Mn2SiO4 (Pnma): theory against experiment

Mean speed of sound. Calculations give 4.01 km/s with r²SCAN+U. Experiment gives 4.05 km/s (measured elastic constants).

Heat capacity at 300 K. Calculations give 128.8 J/(K mol Mn2SiO4) with r²SCAN+U, quasi-harmonic to first order, at constant pressure, with the electrons' part, if any. Experiment gives 129.9 J/(mol K) (heat capacity, 298.15 K, evaluated table of thermochemical data), 128.5 J/(mol K) (heat capacity, olivine, 298 K), 128.7 J/(mol K) (heat capacity, olivine, single crystal, 298 K, adiabatic calorimetry) and 31.04 cal/(mol K) (heat capacity, 298 K).

Volume. Calculations give 11.61 Å³/atom with optB88-vdW, 11.61 Å³/atom with HSE06 hybrid DFT, 11.6 Å³/atom with PBE0, 11.43 Å³/atom with PBEsol, at 300 K with vibrations, on the crystal relaxed again in that, 11.95 Å³/atom with rVV10, 10.81 Å³/atom with DFT-LDA, 11.4 Å³/atom with AM05, 11.43 Å³/atom with vdW-DF-cx, 12.13 Å³/atom with PBE+U, 11.29 Å³/atom with GGA-PBEsol, 12.28 Å³/atom with vdW-DF2, 12.73 Å³/atom with RPBE, 11.78 Å³/atom with GGA-PBE and 11.5 Å³/atom with r2SCAN meta-GGA. Measurements give 11.62 Å³/atom (diffraction) and 11.61 Å³/atom (diffraction).

Curie-Weiss temperature. Calculations give -117 K with r²SCAN+U. In the lab it is -163 K (orthorhombic).

Density. Calculations give 4.18 g/cm³ with r²SCANh, 4.13 g/cm³ with HSE06 hybrid DFT, 4.12 g/cm³ with r²SCAN+U, 4.16 g/cm³ with r²SCAN+U+rVV10 and 4.17 g/cm³ with r2SCAN meta-GGA. In the lab it is 4.04 g/cm³ (olivine) and 4.127 g/cm³ (olivine, X-ray cell).

Shear modulus. Calculations give 31.1 GPa with vdW-DF2, 38.6 GPa with GGA-PBE, 33.9 GPa with rVV10, 43.2 GPa with rev-vdW-DF2, 46.1 GPa with PBE+U, 51.7 GPa with PBE0, 43.9 GPa with vdW-DF-cx, 42.7 GPa with GGA-PBEsol, 46.3 GPa with DFT-LDA, 43.4 GPa with optB88-vdW, 51.7 GPa with HSE06 hybrid DFT, 50.3 GPa with SCAN, 51 GPa with r2SCAN meta-GGA and 41.4 GPa with BEEF-vdW. Measurements give 54.5 GPa (300 K, isotropic average), 54.6 GPa (olivine, single crystal, 298 K, Hill average of single-crystal constants, resonance), 54 GPa (olivine, single crystal, 298 K, isotropic average) and 53.1 GPa (single crystal, 295 K, Brillouin spectroscopy).

Debye temperature. Calculations give 531 K with r²SCANh, 521 K with HSE06 hybrid DFT, 477 K with vdW-DF-cx, 500 K with B3LYP, 486 K with DFT-LDA, 525 K with r²SCAN+U, 523 K with LAK, 475 K with optB88-vdW, 512 K with r2SCAN meta-GGA, 510 K with SCAN, 447 K with GGA-PBE, 521 K with PBE0, 518 K with r²SCAN+rVV10 and 469 K with GGA-PBEsol. In the lab it is 535.2 K (olivine, single crystal, 298 K, from elastic constants, Hill average of single-crystal constants, resonance).

Static dielectric constant. Calculations give 9.62 with r²SCAN+U and HSE06 and 9.6 with r²SCAN+U, with HSE06's ε∞. Experiment gives 8.5 (ceramic, microwave frequency, sintered in N2).

Longitudinal speed of sound. Calculations give 6.57 km/s with vdW-DF-cx, 6.88 km/s with r2SCAN meta-GGA, 6.56 km/s with rev-vdW-DF2, 6.56 km/s with GGA-PBEsol, 5.5 km/s with rVV10, 6.2 km/s with vdW-DF2, 6.95 km/s with r²SCAN+rVV10, 6.69 km/s with DFT-LDA, 6.96 km/s with r²SCAN+U, 6.2 km/s with revPBE, 4.81 km/s with RPBE, 6.39 km/s with GGA-PBE, 6.47 km/s with AM05 and 6.6 km/s with optB86b-vdW. Experiment gives 6.988 km/s (olivine, single crystal, 298 K, Hill average of single-crystal constants, resonance) and 6.99 km/s (300 K, isotropic average, from elastic constants).

Bulk modulus. Calculations give 127 GPa with PBE0, 136 GPa with r²SCAN0, 123 GPa with optB86b-vdW, 121 GPa with rev-vdW-DF2, 126 GPa with HSE06 hybrid DFT, 125 GPa with GGA-PBEsol, 133 GPa with r²SCAN+D4, 130 GPa with LAK, 136 GPa with DFT-LDA, 109 GPa with BEEF-vdW, 109 GPa with vdW-DF2, 130 GPa with r2SCAN meta-GGA, 115 GPa with GGA-PBE and 120 GPa with AM05. Experiment gives 128 GPa (olivine, single crystal, 298 K, adiabatic) and 128.9 GPa (300 K, adiabatic, isotropic average).